{"compound": "glassy 47.3MgO-21.2Al2O3-31.5SiO2 (mol%)", "method": "r2SCAN+rVV10", "remark": "a learned potential made the glass", "vibrational entropy at 300 K [k_B per atom]": 1.73, "zero-point energy [meV/atom]": 89.6}
{"compound": "cubic Ba2Si", "space_group": "Fm-3m, No. 225", "method": "r²SCAN", "isochoric heat capacity (50 K) [J/(mol K)]": 42.6, "isochoric heat capacity (100 K) [J/(mol K)]": 61.8, "isochoric heat capacity (200 K) [J/(mol K)]": 71.1, "isochoric heat capacity (298 K) [J/(mol K)]": 72.9, "isochoric heat capacity (600 K) [J/(mol K)]": 74.4, "isochoric heat capacity (1000 K) [J/(mol K)]": 74.7}
{"compound": "monoclinic Tl2Cu3Br8", "space_group": "C2/m, No. 12", "method": "r2SCAN+rVV10", "energy above hull [meV/atom]": 92, "cohesive energy [eV/atom]": 2.72, "states at Fermi level [per eV per atom]": 0.39, "unenhanced Sommerfeld coefficient [mJ/(mol K²)]": 11.8, "density [g/cm³]": 5.48, "formation energy with spin-orbit coupling [eV/atom]": -0.469}
{"compound": "VPtS2Se2", "space_group": "C2/m", "system": "sheet, 1 layer", "method": "PBEsol+DMFT", "electronic heat capacity coefficient γ [mJ/(mol K²)]": 14.832}
{"compound": "tetragonal Nb4N5", "space_group": "I4/m, No. 87", "method": "PBEsol+DMFT", "electronic heat capacity coefficient γ [mJ/(mol K²)]": 4.428}
{"compound": "MnMoP2", "space_group": "P63/mmc", "method": "PBEsol+DMFT", "electronic heat capacity coefficient γ [mJ/(mol K²)]": 31.224}
{"compound": "Ta4Rh", "space_group": "I4/m", "method": "r²SCAN", "energy above hull [meV/atom]": 45, "cohesive energy [eV/atom]": 7.70, "states at Fermi level [per eV per atom]": 0.64, "unenhanced Sommerfeld coefficient [mJ/(mol K²)]": 7.60, "density [g/cm³]": 16.08, "formation energy with spin-orbit coupling [eV/atom]": -0.253}
{"compound": "TiVSTe3", "space_group": "P3m1", "system": "on the lattice of TiTaSTe3", "method": "PBEsol+DMFT", "electronic heat capacity coefficient γ [mJ/(mol K²)]": 50.028}
{"compound": "orthorhombic CaCuMg14O16", "space_group": "Pmmm, No. 47", "method": "r²SCAN", "vibrational entropy (50 K) [J/(mol K)]": 6, "vibrational entropy (100 K) [J/(mol K)]": 58, "vibrational entropy (200 K) [J/(mol K)]": 266, "vibrational entropy (298 K) [J/(mol K)]": 477, "vibrational entropy (600 K) [J/(mol K)]": 954, "vibrational entropy (1000 K) [J/(mol K)]": 1344}
{"compound": "orthorhombic MoPt", "space_group": "Pmma, No. 51", "method": "r²SCAN", "vibrational entropy (50 K) [J/(mol K)]": 4.6, "vibrational entropy (100 K) [J/(mol K)]": 20.0, "vibrational entropy (200 K) [J/(mol K)]": 47.0, "vibrational entropy (298 K) [J/(mol K)]": 65.4, "vibrational entropy (600 K) [J/(mol K)]": 99.2, "vibrational entropy (1000 K) [J/(mol K)]": 124.4}
{"compound": "orthorhombic In3NPAs", "space_group": "Imm2, No. 44", "method": "PET-OMAD-S (machine-learned potential)", "lowest optical phonon at the zone centre (negative if imaginary) [cm⁻¹]": 47.22, "mean linear thermal expansion coefficient at 300 K [10⁻⁶/K]": 4.668, "mean Grüneisen parameter at 300 K": 0.639, "heat capacity at constant pressure at 300 K [J/(mol K)]": 134.94, "entropy at 298.15 K [J/(mol K)]": 195.18}
{"compound": "1T-TiTe2", "method": "r2SCAN+rVV10", "energy above hull [meV/atom]": 0.0, "cohesive energy [eV/atom]": 4.14, "states at Fermi level [per eV per atom]": 0.42, "unenhanced Sommerfeld coefficient [mJ/(mol K²)]": 2.94, "density [g/cm³]": 6.14, "formation energy with spin-orbit coupling [eV/atom]": -0.828, "expt.": "cohesive energy 3.84 eV per atom (heats of formation), density 6.24 g/cm³, formation enthalpy -50.9 kcal/mol"}
{"compound": "monoclinic Y4GeSbSe2", "space_group": "P2/m, No. 10", "method": "r2SCAN+rVV10", "energy above hull [meV/atom]": 35, "cohesive energy [eV/atom]": 5.40, "states at Fermi level [per eV per atom]": 0.23, "unenhanced Sommerfeld coefficient [mJ/(mol K²)]": 4.24, "density [g/cm³]": 5.71, "formation energy with spin-orbit coupling [eV/atom]": -1.698}
{"compound": "monoclinic Rh2Te2IBr", "space_group": "Cm, No. 8", "method": "r2SCAN+rVV10", "isochoric heat capacity (50 K) [J/(mol K)]": 55.8, "isochoric heat capacity (100 K) [J/(mol K)]": 106.8, "isochoric heat capacity (200 K) [J/(mol K)]": 136.2, "isochoric heat capacity (298 K) [J/(mol K)]": 143.4, "isochoric heat capacity (600 K) [J/(mol K)]": 148.2, "isochoric heat capacity (1000 K) [J/(mol K)]": 148.8}
{"compound": "tetragonal Co2WAl", "space_group": "P4/mmm, No. 123", "method": "r²SCAN", "lowest optical phonon at the zone centre (negative if imaginary) [cm⁻¹]": 154.2, "mean linear thermal expansion coefficient at 300 K [10⁻⁶/K]": 7.439, "mean Grüneisen parameter at 300 K": 1.808, "heat capacity at constant pressure at 300 K [J/(mol K)]": 90.56, "entropy at 298.15 K [J/(mol K)]": 100.00}
{"compound": "trigonal Nb3WMn8", "space_group": "P3m1, No. 156", "method": "r²SCAN", "cohesive energy [eV/atom]": 4.44, "states at Fermi level [per eV per atom]": 0.66, "unenhanced Sommerfeld coefficient [mJ/(mol K²)]": 18.6, "density [g/cm³]": 8.69, "formation energy with spin-orbit coupling [eV/atom]": -0.012}
{"compound": "monoclinic LiEu2IrO6", "space_group": "P2_1/c, No. 14", "method": "r²SCAN", "energy above hull [meV/atom]": 0.0, "cohesive energy [eV/atom]": 5.29, "states at Fermi level [per eV per atom]": 0.68, "unenhanced Sommerfeld coefficient [mJ/(mol K²)]": 16.0, "density [g/cm³]": 8.45, "formation energy with spin-orbit coupling [eV/atom]": -2.296}
{"compound": "hexagonal LaRh3Sn2", "space_group": "P6/mmm, No. 191", "method": "r²SCAN", "energy above hull [meV/atom]": 56, "cohesive energy [eV/atom]": 5.17, "states at Fermi level [per eV per atom]": 0.42, "unenhanced Sommerfeld coefficient [mJ/(mol K²)]": 5.94, "density [g/cm³]": 9.44, "formation energy with spin-orbit coupling [eV/atom]": -0.704}
{"compound": "cubic Sr4MgFe3O12", "space_group": "Im-3m, No. 229", "method": "r2SCAN+U", "energy above hull [meV/atom]": 25, "states at Fermi level [per eV per atom]": 0.27, "unenhanced Sommerfeld coefficient [mJ/(mol K²)]": 12.6, "density [g/cm³]": 5.32}
{"compound": "Sc2NiAl", "space_group": "Pmm2", "method": "r²SCAN", "energy above hull [meV/atom]": 90, "cohesive energy [eV/atom]": 4.50, "states at Fermi level [per eV per atom]": 0.43, "unenhanced Sommerfeld coefficient [mJ/(mol K²)]": 4.04, "density [g/cm³]": 4.11}
{"compound": "cubic Ti2O3", "space_group": "Ia-3, No. 206", "system": "on the lattice of Mn2O3", "method": "PBEsol+DMFT", "electronic heat capacity coefficient γ [mJ/(mol K²)]": 40.085}
{"compound": "monoclinic PtCr2O8", "space_group": "C2/m, No. 12", "method": "r2SCAN+rVV10", "isochoric heat capacity (50 K) [J/(mol K)]": 32, "isochoric heat capacity (100 K) [J/(mol K)]": 80, "isochoric heat capacity (200 K) [J/(mol K)]": 150, "isochoric heat capacity (298 K) [J/(mol K)]": 190, "isochoric heat capacity (600 K) [J/(mol K)]": 243, "isochoric heat capacity (1000 K) [J/(mol K)]": 262}
{"compound": "YCu2", "space_group": "Imma", "method": "r2SCAN, quasi-harmonic to first order, at constant pressure, with the electrons' part, if any", "heat capacity at constant pressure at 300 K by r2SCAN [J/(mol K)]": 75.3}
{"compound": "rhombohedral LaNiO3", "method": "PBEsol+DMFT", "electronic heat capacity coefficient γ [mJ/(mol K²)]": 10.425, "expt.": "Sommerfeld coefficient 11.7 mJ/(mol K²) (on a single crystal)"}